First-principles data

crystal & space group & system & experimental value & functional & volume [Å³ per atom] \\
\hline
CoVSe2 & P-4m2 & - & - & r2SCAN+rVV10 & 20.3 \\
orthorhombic Hg$_4$MgSe$_2$Te$_3$ & Imm2 & - & - & PET-OMat-S (machine-learned potential) & 33.7 \\
A15 triniobium aluminide & - & at 1.5 gigapascals & - & WC & 17.0 \\
tetragonal SrMgAgSn$_2$ & I$\bar{4}$m2 & -1.5% strain applied along the [001] axis & - & SevenNet-l3i5 (machine-learned potential) & 27.2 \\
Al4N2AsP & P3m1 & at 10 GPa & - & DFT-PBEsol & 13.4 \\
TiMn2 & P63/mmc & - & volume = 13.38 Å³/atom (diffraction) & PBE0 & 16.7 \\
tetragonal ZrVSn & P4/nmm & - & - & DFT-r2SCAN & 20.0 \\
BeMn3Se4 & Cm & - & - & DFT-PBEsol & 21.2 \\
millerite (nickel(II) sulfide) & R3m & - & volume = 13.96 Å³/atom (diffraction) & revTPSS & 13.4 \\
calcium metagermanate wollastonite & - & - & volume = 14.31 Å³/atom (diffraction) & DFT-HSE06 & 14.6 \\
orthorhombic SrSbO$_2$Br & Cmcm & - & - & DFT-r2SCAN & 20.1 \\
monoclinic Sr$_2$InTaO$_6$ & C2/m & - & volume = 13.61 Å³/atom (diffraction) & DFT-PBEsol & 13.4 \\
monoclinic Bi$_3$SbTe$_6$ & C2/m & - & - & r2SCAN+rVV10 & 35.2 \\
Cu2Sc2SO3 & Cm & - & - & SevenNet-0 (machine-learned potential) & 13.9 \\
tetragonal Ge$_2$SiC & P$\bar{4}$m2 & - & - & DFT (LDA) & 16.0 \\
strontianite (SrCO3) & Pnma & - & volume = 12.84 Å³/atom (diffraction) & DFT-r2SCAN & 12.9 \\
tetragonal Nb$_4$VGe$_3$ & I4/mcm & - & - & DFT-r2SCAN & 16.0 \\
tetragonal Cs$_2$TlCl$_5$ & I4mm & -0.75% strain applied along the [110] axis & unstrained Cs2TlCl5 (Pnma): volume = 32.49 Å³/atom (diffraction) & PET-OMat-S (machine-learned potential) & 39.6 \\
CaNi3ZnAl & P2/m & - & - & DFT-r2SCAN & 14.7 \\
Ba8Sr7Bi8PtIn8O48 & P1 & - & - & B3LYP & 15.2 \\
trigonal Ba$_2$CaSe$_3$ & P$\bar{3}$m1 & - & - & DFT-r2SCAN & 33.0 \\
cubic NbMnRuIr & F$\bar{4}$3m & - & - & DFT-r2SCAN & 15.0 \\
rhombohedral Na$_5$LiO$_6$ & R32 & - & - & r2SCAN+D3(BJ)-ATM & 11.8 \\
Sc2Hf5ZrN8 & I4/mmm & - & - & DFT-r2SCAN & 11.5 \\